Computed values

At the HSE06 hybrid DFT level, Lu on Hf's site next to Mg on Hf's site in monoclinic HfO2 [P21/c] (remark: the host may rearrange around Lu_Hf–Mg_Hf(-1)) shows a binding energy of the complex (energy cost of separating the pair) for Lu_Hf (q = -1) + Mg_Hf (q = 0) -> (Lu_Hf-Mg_Hf) (q = -1) of 0.29 eV.
At the r2SCAN + SOC level, TiZrSc2O [P4/mmm] shows a magneto-crystalline anisotropy energy density K_MCA of -0.079 MJ/m³ and a magnetocrystalline anisotropy energy of -0.044 meV per magnetic atom.
According to r2SCAN with HSE06 band edges, F vacancy in CdPdF6 [R-3] (in the growth that favours it most) has a charge-state +1 formation energy (EF at the VB maximum) of -0.30 eV, a charge-state 0 formation energy (EF at the VB maximum) of 1.26 eV and a charge-state -1 formation energy (EF at the VB maximum) of 4.94 eV.
According to HSE06 hybrid DFT, CuTa5 [C2/m] (keeping the Mo5Cu lattice) has a theoretical VBM–CBM gap of 0.00 eV.
At the HSE06 hybrid DFT level, F on O's site in alpha-V2O5 [Pmmn] (site 4e at 0.25 0.1 0.49) shows a (+/0) CTL above the VBM of 2.43 eV and a (+/0) CTL below the CBM of 0.83 eV.
At the N12 level, UV2 [Fd-3m] (+4.5% uniaxial strain along [001]) shows an electronic density of states near the Fermi level (within about 0.2 eV) of 2.156 states/eV per atom, an energy relative to the unstrained structure of 16.57 meV atom⁻¹ and an applied uniaxial stress (σ > 0 for tension) of 7.388 GPa.
According to r2SCAN meta-GGA, SrPd3AgIn [P-6m2] has an unscreened Drude plasma energy of 4.96 eV, a smallest principal value of unscreened ħω_p of 3.64 eV, an energy of the lowest-lying plasmon of 7.15 eV, a plasmonic figure of merit −ε′/ε″ at 633 nm of 0.32, an αs (opaque sample) of 38 % and a luminous transmittance of a 10 nm thick film of 28 %.
According to r2SCAN+D4, tetragonal spinel NbZnLiO4 has a unit-cell parameter a of 6.059 Å and a cell parameter along the c axis of 8.328 Å. In the lab, it shows a = 6.082, c = 8.403 Å (spinel).
According to PET-OMat-S (machine-learned potential), Ga3Al3Mn2 [C222] ((001) biaxial strain, ε = +1.2%) has an average volume per atom of 14.6 Å3/atom.
At the r2SCAN meta-GGA level, InTi2C MAX phase shows a formation enthalpy of -0.83 eV/atom.
According to r2SCAN shifted to the HSE06 gap, InGaHfF6 [C2] has a long-wavelength limit of the optical refractive index n∞ of 1.68, a high-frequency dielectric constant ε∞ of 2.82, a refractive index n (λ = 589 nm) of 1.72, a birefringence in the long-wavelength limit of 0.032, an optical anisotropy Δn (589 nm) of 0.043 and an Abbe number Vd of 21.
According to r2SCAN+rVV10, Cu2AgAsO4 [P1] has an average volume per atom of 12.2 Å3/atom.
At the r2SCAN+U level, V3CsF9 [P6/mmm] shows a CIE 1976 lightness of 22, an a* (CIELAB colour) of -1, a CIE 1976 b* coordinate of -5 and a CIELAB chroma C* of 5.
At the HISS level, Pt3Co [I4/mmm] shows a magnetic moment of 0.94 Bohr magnetons per atom. In experiments on Co0.25Pt0.75 (Pm-3m), the saturation moment per atom is 0.61 μB.
According to r2SCAN+rVV10, LaHICl [P63mc] (temp. 600 K) has an ω at 50% κph accumulation of 46 cm⁻¹ and an ω at 90% κph accumulation of 114 cm⁻¹.
According to r2SCAN meta-GGA, the 119Sn Mössbauer spectrum of SnPuKF6 [P3] has a tin isomer shift referenced to SnO2 or CaSnO3 of 4.15 mm/s, a Sn Mössbauer ΔEQ of 0.66 mm/s, an electric field gradient Vzz at Sn of -7.91 ×10²¹ V/m² and a ηQ(Sn) of 0.00.